{"formula": "wurtzite ZnTe", "sg": "P63mc", "measured": "ZnTe (zinc blende, F-43m): highest zone-centre phonon 177 cm⁻¹ (single crystal, 300 K, off-resonance Raman)", "xc": "PBEsol", "remark": "without LO-TO splitting", "top optical phonon [cm-1]": 185}
{"formula": "LaScO3", "sg": "P-6m2", "xc": "PBEsol", "remark": "without LO-TO splitting", "top optical phonon [cm-1]": 649}
{"formula": "BaAu2S2 (barium gold sulfide)", "sg": "I4/mmm", "xc": "PBEsol", "remark": "without LO-TO splitting", "top optical phonon [cm-1]": 237}
{"formula": "rock-salt sodium chloride", "sg": "Fm-3m", "measured": "NaCl (Fm-3m): highest zone-centre phonon 164 cm⁻¹ (film, far-infrared transmission)", "xc": "PBEsol", "remark": "without LO-TO splitting", "top optical phonon [cm-1]": 167}